{"compound": "Sr2AlBiO6", "space_group": "I4/m", "method": "DD-r²SCANH", "remark": "doubtful", "computed widest gap near the Fermi level [eV]": 3.177}
{"compound": "Cd3ZnSe4", "space_group": "Pm", "method": "PBEsol", "computed widest gap near the Fermi level [eV]": 0.597, "computed gap between filled and empty levels [eV]": 0.597}
{"compound": "InGaAl2P4", "space_group": "R3m", "system": "selenium substituting for phosphorus (Se(P)) (next to 3 Al and 1 Ga), 1 of 16 replaced", "method": "WC", "computed widest gap near the Fermi level [eV]": 0.796, "computed gap between filled and empty levels [eV]": 0.000}
{"compound": "YGaAl2N4", "space_group": "Pm", "system": "zinc substituting for gallium (Zn(Ga)), 1 of 4 replaced", "method": "DD-PBE0", "computed widest gap near the Fermi level [eV]": 2.359, "computed gap between filled and empty levels [eV]": 0.830, "net spin moment of the cell [μB]": 1, "largest spin moment on one atom [μB]": 0.221}
{"compound": "Cs2ThBr5I", "space_group": "I4mm", "system": "neutral iodine self-interstitial (I(i)), 36-atom simulation cell", "method": "HSE06", "computed widest gap near the Fermi level [eV]": 3.350, "computed gap between filled and empty levels [eV]": 1.012, "net spin moment of the cell [μB]": 1, "largest spin moment on one atom [μB]": 0.663}
{"compound": "MgGa2SnN4", "space_group": "Pm", "system": "neutral oxygen at an interstitial site (O(i)), 32-atom simulation cell", "method": "r2SCAN", "computed widest gap near the Fermi level [eV]": 1.371, "computed gap between filled and empty levels [eV]": 1.371}
{"compound": "Mo2S3Se", "space_group": "P-6m2", "method": "r²SCAN+D3(BJ)", "computed widest gap near the Fermi level [eV]": 0.850, "computed gap between filled and empty levels [eV]": 0.850, "observed": "Mo2S3Se (alloy, P63/mmc): optical gap = 1.79 eV (1 layer, photoluminescence)"}
{"compound": "BaGa4O7", "space_group": "C2/c", "method": "N12-SX", "computed widest gap near the Fermi level [eV]": 4.499, "computed gap between filled and empty levels [eV]": 4.499}
{"compound": "monoclinic lanthanum oxyorthosilicate", "system": "lutetium substituting for lanthanum (Lu(La)) (8-fold site), 1 of 8 replaced", "method": "PBEsol", "computed widest gap near the Fermi level [eV]": 4.506, "computed gap between filled and empty levels [eV]": 4.506, "observed": "La2SiO5 (P21/c): optical gap = 4.94 eV (undoped, indirect Tauc plot, diffuse reflectance)"}
{"compound": "Cd4OF6", "space_group": "P42/nmc", "system": "chlorine substituting for fluorine (Cl(F)) (site 1 of 2), 1 of 24 replaced", "method": "r2SCAN", "computed widest gap near the Fermi level [eV]": 2.506, "computed gap between filled and empty levels [eV]": 2.506}
{"compound": "TlCdSbCl6", "space_group": "P312", "system": "neutral chlorine vacancy (V(Cl)), 27-atom simulation cell", "method": "TASK", "remark": "doubtful", "computed widest gap near the Fermi level [eV]": 1.955}
{"compound": "RbSO2H", "space_group": "C2/m", "system": "neutral oxygen vacancy (V(O)) (site 2 of 3), 40-atom simulation cell", "method": "DD-RSH-CAM", "computed widest gap near the Fermi level [eV]": 6.611, "computed gap between filled and empty levels [eV]": 6.611}
{"compound": "LSO (Lu2SiO5)", "space_group": "P21/c", "method": "CAM-B3LYP", "computed widest gap near the Fermi level [eV]": 9.492, "computed gap between filled and empty levels [eV]": 9.492, "observed": "Lu2SiO5 (C2/c): optical gap = 6.6 eV (8 K)"}
{"compound": "Sc2In3GaN6", "space_group": "C2/m", "method": "HSE06", "remark": "doubtful: the cell's symmetry or starting geometry may have kept it from a lower structure", "computed widest gap near the Fermi level [eV]": 1.484, "computed gap between filled and empty levels [eV]": 1.484}
{"compound": "Na2YAgI6", "space_group": "R3", "system": "neutral sodium vacancy (V(Na)) (site 1 of 2), 30-atom simulation cell", "method": "r2SCAN", "remark": "doubtful: the moment doesn't fit the electron count, so bands are partly filled on this k-mesh", "computed widest gap near the Fermi level [eV]": 3.090, "computed gap between filled and empty levels [eV]": 0.000}
{"compound": "RbCl3", "space_group": "P-1", "system": "selenium substituting for chlorine (Se(Cl)) (site 2 of 3), 1 of 18 replaced", "method": "HSE06", "computed widest gap near the Fermi level [eV]": 1.753, "computed gap between filled and empty levels [eV]": 1.753, "net spin moment of the cell [μB]": 1, "largest spin moment on one atom [μB]": 0.485}